First-principles data

Experiment gives Ag (Fm-3m) a bulk modulus of 105 GPa.
Q: What does PBEsol give for Ag?
A: The incompressibility is 119 GPa.

Q: What does PBEsol give for Ga3P2Sb in I-4m2?
A: The incompressibility is 71 GPa.

Measurements on Ir2P (Fm-3m) find a bulk modulus of 306 GPa (cubic anti-fluorite (CaF2-type), 300 K, synchrotron powder XRD in diamond anvil cell).
Task: estimate the PET-OMAD-S (machine-learned potential) result for Ir2P in Fm-3m.
Answer: incompressibility 290 GPa

Q: What does PBEsol give for Heusler ZrCu2Al in Fm-3m?
A: The incompressibility is 141 GPa.

In experiments on CsCl (CsCl type, Pm-3m), the bulk modulus is 18.2 GPa.
Task: estimate the PBEsol result for β-CsCl.
Answer: incompressibility 15 GPa

Task: estimate the r²SCAN result for NbIr3 in Pm-3m.
Answer: incompressibility 339 GPa

Task: estimate the r²SCAN result for Na2O2 in P-62m.
Answer: incompressibility 57 GPa

Task: estimate the PBEsol result for GaAl2SbAs2 in I-4m2.
Answer: incompressibility 64 GPa

Task: estimate the PBEsol result for Si2N2O in Cmc21 (at 8 GPa).
Answer: incompressibility 98 GPa

As measured, Cd (P63/mmc) has a bulk modulus of 46.7 GPa (hcp).
Task: estimate the r²SCAN result for hcp Cd in P63/mmc (remark: doubtful: it relaxed to a cell whose proportions differ from the given one's by over 8%).
Answer: incompressibility 48 GPa

Q: What does PBEsol give for Cr3Sn in Pm-3n?
A: The incompressibility is 218 GPa.

Q: What does PET-OMAD-S (machine-learned potential) give for ordered Al0.5In0.5Sb in P-4m2?
A: The incompressibility is 46 GPa.

Q: What does EAM (force field) give for FePtNi6 in Fm-3m?
A: The incompressibility is 195 GPa.

Task: estimate the MACE-MPA-0 (machine-learned potential) result for VWCN in P3m1.
Answer: incompressibility 343 GPa

Task: estimate the r²SCAN result for YRh2Si2 in I4/mmm.
Answer: incompressibility 165 GPa

Task: estimate the r²SCAN result for Lu4IrAu3 in Im-3m.
Answer: incompressibility 119 GPa

Q: What does r²SCAN give for CeW2B6 in Immm?
A: The incompressibility is 261 GPa.

Task: estimate the r2SCAN+rVV10 result for Ag2AuI3 in Cmc21.
Answer: incompressibility 17 GPa

Experiment gives SrTe (Fm-3m) a bulk modulus of 40 GPa (powder, high-pressure X-ray diffraction).
Q: What does PBEsol give for rock-salt SrTe in Fm-3m?
A: The incompressibility is 36 GPa.

Task: estimate the PBEsol result for ordered AgBr0.75Cl0.25 in Pm-3m.
Answer: incompressibility 53 GPa

Task: estimate the PBE result for Os4Pt5Pb in Cmmm.
Answer: incompressibility 225 GPa

Task: estimate the PBE result for BaMg2Pb2 in P4/nmm.
Answer: incompressibility 32 GPa

Q: What does PET-OMAD-S (machine-learned potential) give for niggliite (PtSn) (6 GPa)?
A: The incompressibility is 169 GPa.

Task: estimate the PET-OMAD-S (machine-learned potential) result for Li2IrGa in F-43m.
Answer: incompressibility 102 GPa